{"compound": "BeSiP2", "space_group": "P-4m2", "method": "DFT-PBE", "theoretical minimum vertical gap between the valence and conduction bands [eV]": 1.06}
{"compound": "MnK2SiSe4", "space_group": "I-42m", "method": "DFT (r2SCAN)", "cell volume per atom [Å³/atom]": 26.6}
{"compound": "wurtzite GaAs", "measured": "GaAs (F-43m): volume 22.59 Å³/atom (diffraction)", "method": "DFT (r2SCAN)", "cell volume per atom [Å³/atom]": 22.7}
{"compound": "TiSiC2", "space_group": "P-4m2", "system": "biaxial ε_∥ = -1%, (110) plane", "method": "DFT-PBEsol", "cell volume per atom [Å³/atom]": 11.5}
{"compound": "CuLuB5O10", "space_group": "Ibam", "method": "DFT (r2SCAN)", "remark": "the magnetic order is undecided", "maximum local moment m_max [μB]": 0.71, "net magnetization [T]": 0.07, "energy by which FM order is favored over the best competing order [meV per magnetic atom]": 0.0}
{"compound": "GaSb, doped with 10^20.05 cm⁻³ Cd, grown at 700 °C with anion share 0.9", "method": "r2SCAN", "log₁₀(p/cm⁻³)": 20.05, "acceptor energy level [eV]": 0.0120, "log₁₀(solubility/cm⁻³)": 20.32, "thermodynamic supersaturation [eV]": -0.155}
{"compound": "Al2ZnSe2S2", "space_group": "P-4m2", "method": "r2SCAN+rVV10", "cell volume per atom [Å³/atom]": 22.9}
{"compound": "Ag6K4Se5", "space_group": "Amm2", "method": "DFT-PBE", "theoretical density [g/cc]": 3.14, "energy above the convex hull of competing phases [meV per atom]": 46, "atomization energy per atom [eV/atom]": 2.67}
{"compound": "YSBr", "space_group": "Pmmn", "method": "DFT (r2SCAN)", "formation enthalpy [eV/atom]": -2.31}
{"compound": "vacancy-ordered double perovskite PdCs2Br6", "method": "r2SCAN+rVV10", "electron DOS mass [mₑ]": 1.113, "m*_e along the lightest axis [mₑ]": 0.562, "m*_e along the heaviest axis [mₑ]": 0.562, "energy separation to the next conduction band at the CBM [eV]": 1.00, "density of states effective mass of holes m_dh [mₑ]": 6.18, "minimum eigenvalue of the hole effective-mass tensor [mₑ]": 1.654}
{"compound": "trirutile VTa2O6", "system": "substitutional chromium impurity at the vanadium site, 1-in-4 replacement", "method": "DFT-PBEsol", "remark": "not the ground state; doubtful: the moment doesn't fit the electron count, so bands are partly filled on this k-mesh", "theoretical HOMO-LUMO energy gap ΔE_HL [eV]": 0.000}
{"compound": "GaSe, doped with 10^18 cm⁻³ Cd, grown at 900 °C with anion share 0.75", "method": "HSE06 defect energies", "acceptor energy level [eV]": 0.256}
{"compound": "Cs2P2S6", "space_group": "Immm", "method": "r2SCAN+rVV10", "pressure dependence of the mean index of refraction d⟨n⟩/dP [10⁻³ per GPa]": 92.44, "highest photoelastic stress coefficient [per TPa]": 44.8, "max. AOFM for longitudinal acoustic waves [10⁻¹⁵ s³/kg]": 173.13, "largest Brillouin scattering figure of merit n⁷p²/ρv [10⁻⁹ m² s/kg]": 1786}
{"compound": "TaHfC2", "space_group": "P4/mmm", "method": "DFT (LDA)", "Debye temperature from elastic constants [K]": 592.3}
{"compound": "Zr2Co", "space_group": "I4/mcm", "method": "r2SCAN+rVV10", "maximum local moment m_max [μB]": 0.82, "net magnetization [T]": 0.00, "Fermi-level spin polarization magnitude [%]": 0.0, "energy by which FM order is favored over the best competing order [meV per magnetic atom]": -16}
{"compound": "AuCdCsSe2", "space_group": "Cmme", "method": "r2SCAN+rVV10", "total (electronic + ionic) dielectric constant": 9.4}